{"compound": "Na2SnTeO6", "space_group": "P21/c", "method": "r²SCAN", "b-axis electron effective mass [mₑ]": 0.46, "electron m* at 3° relative to the a–b plane normal [mₑ]": 0.49, "me* at 3° from a [mₑ]": 0.55}
{"compound": "antiferrodistortive TiSrO3", "system": "Na dopant on a Sr site, 1 out of 8", "method": "HSE06", "computed maximum gap around the Fermi energy [eV]": 3.161, "computed HOMO-LUMO energy gap ΔEHL [eV]": 0.000, "largest on-site spin moment [μ_B]": 0.060, "expt.": "undoped TiSrO3 (perovskite, I4/mcm): band gap = 3.26 eV (single crystal, 3 K, optical absorption)"}
{"compound": "tetragonal Ag3SbSe4", "space_group": "No. 121", "method": "HSE06+SOC", "conduction-band effective mass along the lightest axis [mₑ]": 0.085, "electron effective mass along the heaviest direction [mₑ]": 0.090, "density of states effective mass for electrons [mₑ]": 0.076, "effective conduction band density of states (300 K) [per cm³]": 5.3e+17, "hole mass [mₑ]": 0.70, "smallest principal hole effective mass [mₑ]": 0.65}
{"compound": "trigonal In6As5N", "space_group": "No. 157", "system": "(10-10) plane strained biaxially by +1%", "method": "r²SCAN", "average volume per atom [Å³/atom]": 26.1}
{"compound": "orthorhombic Ba5As2OS", "space_group": "No. 36", "method": "r2SCAN+rVV10 shifted to the HSE06 gap", "computed absorption onset energy minus bandgap [eV]": 0.04, "direct absorption edge (α = 10 μm⁻¹) [eV]": 2.36, "absorption coefficient at 589 nm from direct transitions [per μm]": 4.8, "ideal solar cell efficiency for a 0.5 μm thick absorber with direct absorption only [%]": 30.4}
{"compound": "rhombohedral GaPd2Ba", "space_group": "No. 166", "method": "optPBE-vdW", "computed energy band gap [eV]": 0.00}
{"compound": "rhombohedral HgCd3S2Se2", "space_group": "No. 160", "system": "(10-10) plane strained biaxially by +3%", "method": "optB88-vdW", "average volume per atom [Å³/atom]": 29.1}
{"compound": "tetragonal ZnCu4S4", "space_group": "No. 121", "method": "r²SCAN", "electronic density of states at the Fermi level N(EF) [per eV per atom]": 0.55}
{"compound": "Tl2ZrI5Cl", "space_group": "I4mm", "method": "HSE06", "computed minimum direct band gap [eV]": 2.17, "computed band gap with SOC [eV]": 1.92, "computed minimum direct band gap with spin-orbit coupling [eV]": 1.92}
{"compound": "hexagonal InMnLa3S7", "space_group": "No. 173", "system": "at a temperature of 300 K", "method": "r²SCAN", "a-axis lattice thermal conductivity of a single 100 nm grain [W/m·K]": 0.83, "lattice thermal conductivity along the b axis within a single 100 nm grain [W/m·K]": 0.83, "κL along c in a single 100 nm grain [W/m·K]": 1.3}
{"compound": "cubic GdNaCs2At6", "space_group": "No. 225", "method": "r2SCAN+rVV10", "paramagnetic Curie–Weiss temperature [K]": -1.7}
{"compound": "cubic RuNbP", "space_group": "No. 216", "method": "GGA-PBEsol", "minimum optical phonon frequency ω_min at the Γ point (imaginary modes negative) [cm^-1]": 247.0, "average κL at room temperature [W/m·K]": 34.96, "orientation-averaged phonon thermal conductivity at room temperature for isotopically pure material [W/m·K]": 36.88}
{"compound": "cubic ordered Mg0.25Zn0.75Se", "space_group": "No. 215", "system": "N dopant on a Se site", "method": "r2SCAN with HSE06 band edges", "remark": "further charges may be stable", "(0/-) defect level above the top of the valence band [eV]": 0.26, "(0/-) defect level below the bottom of the conduction band [eV]": 2.37}
{"compound": "tetragonal Al2IrRhMn2Ti2", "space_group": "No. 115", "method": "r²SCAN", "formation energy per atom [eV/atom]": -0.70}
{"compound": "monoclinic CoNbSc", "space_group": "No. 12", "method": "r²SCAN", "formation energy per atom [eV/atom]": -0.09}
{"compound": "MgNiN", "space_group": "P4/mmm", "method": "PBEsol+SOC", "DOS within ~0.2 eV of EF [states/eV per atom]": 0.607, "largest on-site spin moment [μ_B]": 0.246, "magnitude of the largest atomic orbital magnetic moment [μ_B]": 0.020}
{"compound": "monoclinic NbSc2UC4", "space_group": "No. 10", "method": "r²SCAN", "density of states at the Fermi level with spin-orbit coupling [per eV per atom]": 0.51}
{"compound": "pyrite-type PdN2", "space_group": "Pa-3", "system": "at 300 K", "method": "r²SCAN", "median MFP of heat-carrying phonons [nm]": 34, "median group velocity of heat-carrying phonons [km s⁻¹]": 2.5, "τ_median of heat-conducting phonons [ps]": 12}
{"compound": "monoclinic ordered Sr0.5Ca0.5I2", "space_group": "No. 10", "method": "HISS+SOC", "computed smallest valence-to-conduction band gap at the same k-point [eV]": 4.798}
{"compound": "monoclinic V4C3", "space_group": "No. 12", "method": "HSE06", "computed energy band gap [eV]": 0.00}
{"compound": "monoclinic Ti2CuSe4", "space_group": "No. 12", "method": "r²SCAN", "electronic density of states at the Fermi level N(EF) [per eV per atom]": 0.53}
{"compound": "tetragonal Ag6AuZnSc4", "space_group": "No. 107", "method": "r²SCAN", "compression modulus [GPa]": 102}
{"compound": "melt-quenched amorphous Hf0.1818Si0.1818N0.1818O0.4545", "system": "missing O atom", "method": "HSE06", "remark": "this method failed its lab check in oxides; a learned potential made the glass", "σ of ε(+2/+1) − E_VBM over sites [eV]": 0.21, "σ of ε(+1/0) − E_VBM over sites [eV]": 0.50, "σ of ε(0/-1) − E_VBM over sites [eV]": 0.41, "σ of ε(-1/-2) − E_VBM over sites [eV]": 0.42, "σ of ε(+2/0) − E_VBM over sites [eV]": 0.24, "σ of ε(0/-2) − E_VBM over sites [eV]": 0.17}
{"compound": "YSc2Ni3", "space_group": "P4/mmm", "method": "GGA-PBEsol", "DOS within ~0.2 eV of EF [states/eV per atom]": 0.674, "isotropic shear modulus μ (Hill approximation) [GPa]": 43.46, "Young's modulus (Voigt–Reuss–Hill average) [GPa]": 115.1, "elastic constant C11 [GPa]": 165.5, "elastic constant C12 [GPa]": 77.53, "elastic constant C13 [GPa]": 80.03}
{"compound": "F-43m ZnSe(110) on Pnma NdGaO3(100), fit 2", "method": "r2SCAN+rVV10 with HSE06 band edges", "remark": "4f levels left out", "valence band offset of ZnSe with respect to NdGaO3 [eV]": 2.78, "conduction band offset of ZnSe with respect to NdGaO3 [eV]": -0.552}
{"compound": "CuAlTeS", "space_group": "I212121", "method": "r²SCAN", "highest phonon frequency ω_max [cm^-1]": 420, "ωLO,max at Γ [cm^-1]": 420, "mean vibrational frequency [cm^-1]": 196, "Debye temperature θD from the average phonon frequency [K]": 376, "maximum phonon gap width Δω_max [cm^-1]": 50, "vibrational energy at 0 K [meV per atom]": 36.5}
{"compound": "tetragonal Ag4Mg2Sr", "space_group": "No. 139", "method": "r²SCAN", "shear elastic modulus [GPa]": 22.1, "modulus of elasticity [GPa]": 58.6, "Poisson ratio": 0.33, "mass density [g/cm³]": 6.33, "bulk modulus (K) [GPa]": 57.1, "A^U": 0.43}
{"compound": "Li3NpO4", "space_group": "Fmmm", "method": "PBEsol+U", "largest on-site spin moment [μ_B]": 2.345}
{"compound": "junction between Na0.5Ag0.5Ta0.5Nb0.5O3 and PbTi0.75Hf0.25O3 (substrate: PbTi0.75Hf0.25O3(001))", "method": "a dielectric-dependent hybrid+SOC", "remark": "this method failed a lab check: barrier for electrons", "conduction band offset of PbTi0.75Hf0.25O3 with respect to Na0.5Ag0.5Ta0.5Nb0.5O3 [eV]": -0.036}
{"compound": "melt-quenched amorphous MgO-Al2O3-SiO2-Na2O (25.3 mol% SiO2, 19.6 mol% Al2O3 and 7 mol% Na2O, balance MgO)", "method": "r2SCAN+rVV10", "remark": "a learned potential made the glass", "ρ [g/cm³]": 2.79}
{"compound": "tetragonal PtIrFe2", "space_group": "No. 139", "method": "r²SCAN", "volume scaling exponent of the magnetic moment": 0.54, "bulk modulus (K) [GPa]": 233}
{"compound": "ScMgRh4In2", "space_group": "P4/mmm", "method": "r²SCAN", "formation energy per atom [eV/atom]": -0.78}